Calculated properties

Formula & Space group & System & Functional & Remark & Result & experiment \\
\hline
CsK$_2$CeBr$_8$ & P2/m, no. 10 & - & r2SCAN+rVV10 & - & interband contribution to ε$_2$ at 0.5 eV 0.14; interband contribution to ε$_2$ at 0.75 eV 0.05; interband contribution to ε$_2$ at 1 eV 0.02; interband contribution to ε$_2$ at 1.25 eV 0.01; interband contribution to ε$_2$ at 1.5 eV 0.04; interband contribution to ε$_2$ at 2 eV 1.9 & - \\
Sr$_2$Hf$_3$S$_8$ & C2/m, no. 12 & under 6 GPa & HSE06 hybrid DFT & - & theoretical direct gap E$_g$,dir 2.523 eV & - \\
Zr$_5$FeSb$_2$ & I4/mcm, no. 140 & - & r2SCAN with spin–orbit coupling & - & Fe orbital moment for magnetization along the c axis 0.042 μB & - \\
NbW$_3$Mo$_4$ & Pmmm, no. 47 & - & r2SCAN meta-GGA & - & 400–700 nm absorption cross section per volume of a sphere in water in the small-particle limit 10 μm²/μm³; 700–1350 nm absorption cross section per volume of a sphere in water in the small-particle limit 4.1 μm²/μm³ & - \\
film of orthorhombic CaSnO$_3$(001) on rhombohedral BaTiO$_3$(11-20) & - & - & r2SCAN+rVV10 & - & work per unit area to separate the interface into two free surfaces 2.78 J m-2; shortest interatomic distance across the interface 2.04 Å; potential step due to the interface dipole 0.43 eV & - \\
Na$_2$SrSn$_3$O$_8$ & R3m, no. 160 & - & r2SCAN shifted to the HSE06 gap & - & ordinary-ray index of refraction at a wavelength of 589 nm 1.84; refractive index n$_c$ at 589 nm 1.77 & - \\
C6H16F6N2OTi & P-1 & - & r2SCAN+rVV10 & - & closest H–O contact distance 0.97 Å; closest N–H contact distance 1.03 Å; closest H–C contact distance 1.08 Å; closest H–F contact distance 1.71 Å; closest Ti–F contact distance 1.86 Å & - \\
Nb$_2$VZn & P4/mmm, no. 123 & - & r2SCAN meta-GGA & - & principal EFG component V$_{zz}$ at the Nb site 4.23 ×10²¹ V/m²; Nb-site field-gradient asymmetry parameter 0.00; magnitude of the Nb quadrupole coupling constant 32.7 MHz; highest NQR transition frequency for Nb 5.45 MHz; principal EFG component V$_{zz}$ at the V site 1.59 ×10²¹ V/m²; V-site field-gradient asymmetry parameter 0.00 & - \\
CdZn$_3$Se$_4$ & P-43m, no. 215 & - & rVV10 & - & theoretical direct gap E$_g$,dir 0.811 eV & CdZn3Se4 (alloy, F-43m): band gap 2.46 eV (film, 15 K, photoluminescence) \\
Mn4GeTe5 & R-3m & - & optB88-vdW & not the ground state & net magnetization 1.89 Bohr magnetons per atom & - \\
MnNbOF5·4H2O & P21 & - & r2SCAN+U+rVV10 & - & per-atom electron population of the occupied Mn(3d) states 5.1; occupied Mn 3d band centre relative to the VBM -1.76 eV; per-atom electron population of the occupied Nb(4d) states 2.3; occupied Nb 4d band centre relative to the VBM -5.75 eV; per-atom electron population of the occupied O(2p) states 5.0; occupied O 2p band centre relative to the VBM -4.75 eV & - \\
Y6MnAs2 & P-62m & - & r2SCAN+rVV10 & - & stiffness matrix element C$_{11}$ 120 GPa; stiffness matrix element C$_{12}$ 42.7 GPa; stiffness matrix element C$_{13}$ 40.3 GPa; stiffness matrix element C$_{33}$ 89.7 GPa; stiffness matrix element C$_{44}$ 49.7 GPa & - \\